According to PBEsol, Rb$_{4}$IBr$_{3}$ (space group Pm$\bar{3}$m, cubic) has a B$_{0}$ of 13 GPa. According to r2SCAN, IrMg$_{2}$H$_{6}$ (space group Fm$\bar{3}$m, cubic) has an Allen-Dynes logarithmic average frequency ω$_{ln}$ calculated with the r2SCAN functional of 48.5 meV, a clean-limit London penetration depth (r2SCAN) of 89 nm, a r2SCAN superconducting coherence length in the clean limit of 1 nm, a superconducting gap variation over the Fermi surface (r2SCAN) of 10 % and a r2SCAN product λ⟨ω²⟩ of EPC constant and mean square phonon frequency of 19101 meV². According to PBE, PbCdNa$_{2}$ (space group F$\bar{4}$3m, cubic) has a mean atomic volume of 26.4 Å^3/atom. When PbCdNa2 (F-43m) is measured, the volume is 25.22 Å³/atom (diffraction). At the a learned potential, quasi-harmonic to first order, on a structure that the potential relaxed and DFT didn't level, ZnPd$_{5}$Mg$_{2}$B$_{2}$ (space group P4/mbm, tetragonal) shows an average linear thermal expansion coefficient at 300 K (machine-learning potential) of 13.1 ppm/°C, a linear thermal expansivity α averaged over 300–1000 K with a machine-learned force field of 14.0 ppm/°C, an average Grüneisen parameter at 300 K from a machine-learning potential of 2.10, a thermal pressure coefficient αK_T at 300 K (MLIP) of 5.88 MPa/K, a MLIP-predicted coefficient of thermal expansion α$_{a}$ at 300 K of 17.2 ppm/°C and a linear thermal expansion coefficient along the b axis at 300 K from a machine-learned potential of 17.2 ppm/°C. At the r²SCAN, of the electrons alone, at long wavelengths level, sodium bismuth sulfide (space group C2/c, monoclinic) shows a n of 3.063 and a birefringence of 0.631. According to r2SCAN, Al$_{2}$NaKSi$_{2}$O$_{8}$ (space group P1, triclinic) has a mass per unit volume of 2.62 g/cm3, a formation energy with respect to competing phases of 16 meV per atom and a cohesive energy (E$_{coh}$) of 5.93 eV/atom. According to HSE06, lithium bifluoride (space group I$\bar{4}$m2, tetragonal) has a calculated min. direct gap of 9.99 eV and a mass per unit volume of 1.79 g/cm3. As measured, LiHF2 (R-3m) has a density of 2.22 g/cm³. According to r²SCAN+rVV10, a sheet of MnFeP2Te6 (space group R3) (1 layer) (remark: doubtful: it includes the strain energy of another functional's geometry) has a cleaving energy of 0.22 J m⁻². According to PBEsol, MgCuP (space group P63/mmc) has a DOS within ~0.2 eV of E$_{F}$ of 0.118 states/eV per atom, a modulus of rigidity (Hill average) of 31.00 GPa, a modulus of elasticity (Hill average) of 83.49 GPa, an elastic stiffness constant C$_{11}$ of 198.9 GPa, an elastic stiffness constant C$_{12}$ of 110.8 GPa and an elastic stiffness constant C$_{13}$ of 44.57 GPa. At the PBEsol with the coupling to phonons level, ZnAg$_{2}$Mg (space group Fm$\bar{3}$m, cubic) shows an electronic heat capacity coefficient γ$_{el}$ of 3.21 mJ/(mol K²). At the r²SCAN+U+rVV10 level, Ti$_{6}$Cd$_{13}$LiCl$_{38}$ (space group P1, triclinic) shows a mass per unit volume of 3.68 g/cm3, a formation energy with respect to competing phases of 36 meV per atom and a density of states at the Fermi energy of 0.10 per eV per atom. At the r2SCAN level, defect chalcopyrite ZnGa2Se4 (space group I-4) (-1% biaxial strain in the (001) plane) shows a calculated band gap E$_{g}$ of 2.05 eV. Experimentally, unstrained ZnGa2Se4 (defect chalcopyrite, I-4) has a band gap of 2.2 eV (298 K, approximate). According to PET-MAD-S 1.6 (machine-learned potential), VTi$_{2}$CN$_{2}$ (space group I4/mmm, tetragonal) has an elastic stiffness constant C$_{44}$ of 108.8 GPa, a Poisson's ratio (Hill) of 0.252, a polycrystalline longitudinal sound velocity of 9.106 km s⁻¹, a transverse wave speed c$_{T}$ in a polycrystalline solid of 5.245 km s⁻¹ and a Debye temperature Θ$_{D}$ from the average sound velocity of 821.1 K. According to r2SCAN, thorium diboride (space group P6/mmm, hexagonal) has a ρ$_{ph}$(300 K) along the best-conducting direction (r2SCAN) of 12.66 μΩ·cm, a ρ$_{max}$/ρ$_{min}$ over crystal directions in r2SCAN of 1.16, a ρ$_{ph}$(77 K) from Ziman's formula with r2SCAN of 1.42 μΩ·cm, a phonon-limited (1/ρ)(dρ/dT) at T = 300 K from r2SCAN of 0.461 % per K, a τ$_{Drude}$ (300 K, r2SCAN) of 17.4 fs and a r2SCAN plasma frequency of 4.49 eV. According to r²SCAN+rVV10, CaNaSb (space group F$\bar{4}$3m, cubic) has a mass per unit volume of 3.12 g/cm3 and a cohesive energy (E$_{coh}$) of 2.99 eV/atom. At the r²SCAN+rVV10 level, Cs2CuF4 (space group Cmce) shows an enthalpy of formation of -2.60 eV/atom. According to LDA, zinc-blende boron phosphide (+1% uniaxial deformation along [111]) has a mean atomic volume of 11.5 Å^3/atom. When unstrained BP (F-43m) is measured, the volume is 11.68 Å³/atom (diffraction). According to PET-OMat-S (machine-learned potential), ZnMgSe$_{2}$ (space group P3m1, trigonal) has a lowest q = 0 optical phonon frequency ν$_{opt}$ (minus sign if imaginary) of 53.24 1/cm, an average lattice thermal conductivity at 300 K of 11.15 W/(m K), a 300 K lattice thermal conductivity (LTC) transverse to the c axis of 11.58 W/(m K), a lattice thermal conductivity κ$_{L}$ along c at 300 K of 10.28 W/(m K) and an orientation-averaged phonon thermal conductivity at 300 K for isotopically pure material of 11.80 W/(m K). At the r2SCAN level, VK$_{2}$OF$_{5}$ (space group I4mm, tetragonal) shows an enthalpy of formation of -3.05 eV/atom. At the r2SCAN level, RhCaAs (space group I4$_{1}$md, tetragonal) shows a net magnetic moment μ of 0.00 μB/atom. At the r²SCAN+rVV10 level, Th$_{2}$KTe$_{6}$ (space group Amm2, orthorhombic) shows a mean atomic volume of 35.6 Å^3/atom. At the LDA level, NiPtFeMn (space group Cmmm, orthorhombic) (remark: doubtful) shows a DOS within ~0.2 eV of E$_{F}$ of 1.272 states/eV per atom. At the r²SCAN+rVV10 level, ZnNa$_{2}$S$_{2}$ (space group Ibam, orthorhombic) shows a net magnetic moment μ of 0.00 μB/atom. According to PET-MAD-S 1.6 (machine-learned potential), InAg$_{2}$Au (space group P$\bar{3}$m1, trigonal) has a lowest q = 0 optical phonon frequency ν$_{opt}$ (minus sign if imaginary) of 52.46 1/cm.